[experimental] TlPdF3 (cubic perovskite, Pm-3m, 5 atoms per cell): conventional cell volume = 79.56 Å³, or 15.91 Å³ per atom
[experimental] Gd6FeBi2 (P-62m, 9 atoms per cell, 170 K, diffraction): conventional cell volume = 255.8 Å³, or 28.43 Å³ per atom
[experimental] H6PdC6N2Cl2O (P21/c, Z = 4, 200 K, diffraction): conventional cell volume = 882.2 Å³, or 12.25 Å³ per atom
[experimental] CsCO2 (P21/c, Z = 8, diffraction): conventional cell volume = 622.7 Å³, or 19.46 Å³ per atom
[experimental] V3H8N2O8 (P4bm, Z = 2, diffraction): conventional cell volume = 441.3 Å³, or 10.51 Å³ per atom
[experimental] C4H2N (P21/c, 28 atoms per cell, 293 K, diffraction): conventional cell volume = 329.5 Å³, or 11.77 Å³ per atom
[experimental] TaSnS2 (P63/mmc, 8 atoms per cell, neutron powder diffraction): conventional cell volume = 165.2 Å³, or 20.65 Å³ per atom
[experimental] YMnAsO (P4/nmm, Z = 2, quoted from Nientiedt et al. 1997): conventional cell volume = 137 Å³, or 17.13 Å³ per atom
[experimental] PdSbS (P213, 12 atoms per cell): conventional cell volume = 236.6 Å³, or 19.72 Å³ per atom
[experimental] Mg3Al2Si3O12 (garnet, Ia-3d, 160 atoms per cell, 298 K, X-ray diffraction): conventional cell volume = 1505 Å³, or 9.40 Å³ per atom
[experimental] Sn3BrF5 (P21/c, 36 atoms per cell, diffraction): conventional cell volume = 694 Å³, or 19.28 Å³ per atom
[experimental] ScNiGe (Pnma, Z = 4, powder X-ray diffraction): conventional cell volume = 185.7 Å³, or 15.48 Å³ per atom
[experimental] PuRh2 (MgCu2 type, Fd-3m, Z = 8): conventional cell volume = 419.9 Å³, or 17.49 Å³ per atom
[experimental] USbSe (P4/nmm, Z = 2, diffraction): conventional cell volume = 151.2 Å³, or 25.20 Å³ per atom
[experimental] MnS (Fm-3m, Z = 4, diffraction): conventional cell volume = 142.5 Å³, or 17.82 Å³ per atom
[experimental] C12H9N2 (P-1, 46 atoms per cell, 293 K, diffraction): conventional cell volume = 465.6 Å³, or 10.12 Å³ per atom
[experimental] EuS (rock salt, Fm-3m, 8 atoms per cell, single crystal, 300 K, single-crystal XRD): conventional cell volume = 211.4 Å³, or 26.42 Å³ per atom
[experimental] BaZn2Sb2 (Pnma, 20 atoms per cell, single crystal, single-crystal X-ray diffraction): conventional cell volume = 552.2 Å³, or 27.61 Å³ per atom
[experimental] CdCO3 (R-3c, hexagonal axes, 30 atoms per cell, diffraction): conventional cell volume = 341.7 Å³, or 11.39 Å³ per atom
[experimental] Na11U5O16 (P4232, 64 atoms per cell, diffraction): conventional cell volume = 869.1 Å³, or 13.58 Å³ per atom
[experimental] Zr2AlC (P63/mmc, Z = 2, powder XRD): conventional cell volume = 139.3 Å³, or 17.42 Å³ per atom
[experimental] Pt (Fm-3m, 4 atoms per cell, diffraction): conventional cell volume = 60.32 Å³, or 15.08 Å³ per atom
[experimental] TiBr4 (cubic, SnI4 type, Pa-3, 40 atoms per cell): conventional cell volume = 1424 Å³, or 35.60 Å³ per atom
[experimental] VRh (P4/mmm, 2 atoms per cell, diffraction): conventional cell volume = 27.17 Å³, or 13.58 Å³ per atom